DFT results

RbLa2CuSe4 [Cmcm]
functional: r2SCAN+rVV10
a-axis hole mass mh,a: 0.78 m0
effective mass of holes in the c direction: 2.9 m0
mh* (∥ b): 10 m0

InGeSe₃ [P3̄1m]
functional: r2SCAN+rVV10
elastic stiffness constant C11: 104 GPa
elastic stiffness constant C12: 33.0 GPa
elastic stiffness constant C13: 10.0 GPa
elastic stiffness constant C33: 32.0 GPa
elastic stiffness constant C44: 7.6 GPa
elastic stiffness constant C15: 2.3 GPa

MoTiHf₆C₆N₂ [Imm2]
functional: PBEsol
optical reflectivity at a wavelength of 589 nm: 34.12 %
index of refraction at 589 nm: 2.753
Im(ñ) at 589 nm: 1.622
index of refraction at 193 nm: 2.146
Im(ñ) at 193 nm: 2.063

CuK₂P [Cmcm]
functional: r2SCAN+rVV10
net magnetization: 0.00 μ_B/atom

GaCaGe [P6₃/mmc], (0001) face, a half layer of Ca termination above Ge
functional: r2SCAN
outward displacement of the outermost Ca atoms relative to the slab centre: -0.38 Å

Sn₃Rh₄Sr₂Ge [P4̄m2]
functional: r2SCAN
intensity reflection coefficient at 450 nm: 48 %
intensity reflection coefficient at 550 nm: 54 %
intensity reflection coefficient at 633 nm: 58 %
intensity reflection coefficient at 650 nm: 60 %

Bi₇SbTe₁₂ [Pm]
functional: rev-vdW-DF2
orientationally averaged effective hole mass (harmonic average): 0.142 m0

Ba2Si5N8 [Pmn21], temperature: 300
functional: Boltzmann equation in r2SCAN
average phonon linewidth-to-frequency ratio at room temperature from the Boltzmann transport equation with r2SCAN: 0.74 %
Wigner coherence term as a fraction of the total lattice thermal conductivity at room temperature (r2SCAN, Boltzmann transport): 4.63 %

FeMn₇ [Im3̄m]
functional: r2SCAN
shear modulus μ: 59 GPa
elastic modulus (E): 146 GPa

RuCr₂Nb₃ [P4/mmm]
functional: r2SCAN
Bader volume averaged over Nb sites: 14.9 Å3
Bader volume averaged over Cr sites: 13.8 Å3
Bader volume averaged over Ru sites: 18.6 Å3

MnV₆Si [Pm3̄], (210) face
functional: r2SCAN
remark: on (210), O nearest to V, H to Mn
kinetic barrier to dissociation of surface-bound H₂O with the r2SCAN meta-GGA: 0.22 eV
H₂O dissociation TS energy (r2SCAN): -0.847 eV

LaBa₅O₆ [C2/m]
functional: r2SCAN
volume: 20.4 Å^3/atom

Mo₃P₄O₁₄ [P1̄]
functional: r2SCAN+U
volume: 12.6 Å^3/atom

Ti₄O₅ [I4/m], silver substituting for titanium, substituted fraction x = 1/16
functional: HSE06
remark: doubtful: the cell isn't fully relaxed
substitution energy: 3.91 eV

tetragonal strontium titanate, vacancy on the strontium sublattice
functional: HSE06
remark: sensitive to the host's soft mode; the perfect host can distort, which the reference lacks; the host may rearrange around v_Sr(0); shallow levels aren't counted
highest stable q: 0 e

ScY₅Sb₆ [C2/m]
functional: r2SCAN+rVV10
calculated energy gap including spin-orbit interaction: 0.00 eV

sodalite-type Mg₄P₆N₁₂S
functional: first-order quasi-harmonic phonons in HSE06 (with r2SCAN's k-mesh correction)
mean atomic volume at room temperature from the HSE06 hybrid functional with lattice vibrations included: 12.44 Å^3/atom
fraction of the positive contribution to thermal expansion canceled by modes with negative Grüneisen parameters at room temperature (HSE06): 12 %
observed: volume 12.37 Å³/atom (diffraction)

SnPd₅P [P4/mmm], neutral vacancy on the phosphorus sublattice, under phosphorus-rich conditions
functional: r2SCAN
formation energy before geometry optimization: 2.23 eV
change in net magnetic moment: 0.0 Bohr magnetons

calcium orthogermanate [Pnma], evaluated at temperature T = 300 K
functional: r2SCAN
cubic anharmonic force as a percentage of the harmonic force at classical thermal displacements: 16
4ph percentage of the scattering rate of heat-carrying modes: 3
100 × κC/(κP + κC): 5

Ga₃In₂ [R3̄m]
functional: r2SCAN
ρ_calc: 6.78 g/cc
cohesive energy: 2.57 eV per atom
total DOS at the Fermi energy: 0.40 per eV per atom

TaPO₅ [P4/nmm]
functional: r2SCAN
a: 6.453 Å
cell parameter along the c axis: 3.997 Å
ρ_calc: 5.825 g/cc
average nearest-neighbor distance: 1.609 Å
avg. distance from P to its 4 NNs: 1.527 Å

DyKS₂ [R3̄m], magnesium substituting for dysprosium
functional: r2SCAN+rVV10 with HSE06 band edges
ZPL of the conduction-band-to-defect transition (initial charge state 0): 2.62 eV
Franck-Condon shift dFC for capture of an electron by a center of charge 0: 0.82 eV
mean phonon energy ħω for electron capture at q = 0: 26 meV
HR factor S, lower limit (e⁻ capture, charge state 0): 32.0
classical NMP barrier (e⁻ capture, initial charge state 0): 1.00 eV
emission peak energy for radiative electron capture in charge state 0: 1.81 eV

Pt₆Ba₂BSb [R3̄m]
functional: r2SCAN
EFG Vzz (Ba): -2.76 ×10²¹ V/m²
quadrupole asymmetry parameter for barium: 0.00
magnitude of the Ba quadrupole coupling constant: 15.8 MHz
highest ν_NQR(Ba): 7.88 MHz
quadrupole asymmetry parameter for boron: 0.00

Ca₃Al₃Si₂TaO₁₄ [P321]
functional: PBEsol
lowest optical-branch frequency at the BZ center (negative for an imaginary mode): 67.84 cm-1
average electronic part of the relative permittivity: 3.330
orientationally averaged refractive index in the long-wavelength limit: 1.825
ne − no: 0.052

GaFe₆Si [P4/mmm]
functional: r2SCAN
square root of the c-axis mean-square displacement (MSD) of Fe at 298 K: 0.068 Å
u_rms of Fe perpendicular to c at 298 K: 0.068 Å
square root of the c-axis mean-square displacement (MSD) of Ga at 298 K: 0.068 Å
u_rms of Ga perpendicular to c at 298 K: 0.068 Å
square root of the c-axis mean-square displacement (MSD) of Si at 298 K: 0.071 Å
u_rms of Si perpendicular to c at 298 K: 0.071 Å

Pt₂MnTi [I4/mmm]
functional: HSE12s
volume: 15.2 Å^3/atom

VTaHfO₆ [P4₂nm]
functional: r2SCAN+U
E above hull: 25 meV atom⁻¹
ρ_calc: 8.06 g/cc
SOC-corrected formation energy: -3.244 eV per atom

InIr₂Y₂ [C2/c]
functional: r2SCAN
L* value: 75
a* coordinate in CIELAB color space: 0.00
b* value: 1
C* (CIELAB color): 1

rutile FeF2 [P42/mnm]
functional: RPBE
stiffness matrix element C33: 123 GPa
stiffness matrix element C44: 29.4 GPa
stiffness matrix element C66: 60.7 GPa
observed: C33 173.2 GPa (298 K)

Ga₂P₃O₉F₃ [P6₃/m], evaluated at temperature T = 300 K
functional: r2SCAN
ρc_v: 2.16 MJ/(m³ K)

SrY4Mg5 [P4/mmm]
functional: r2SCAN
partial DOS of Sr 4d states at EF per eV and Sr atom: 0.93
partial DOS of Y 4d states at EF per eV and Y atom: 1.28

zinc nitride fluoride [I4̄2d]
functional: r2SCAN
electron DOS effective mass: 0.22 m0
electron effective density of states (Nc) at room temperature: 2.6e+18 per cm³
splitting between the lowest and second-lowest conduction bands: 3.30 eV
effective mass (holes): 2.7 m0
hole density-of-states effective mass: 11 m0
NV (300 K): 8.8e+20 per cm³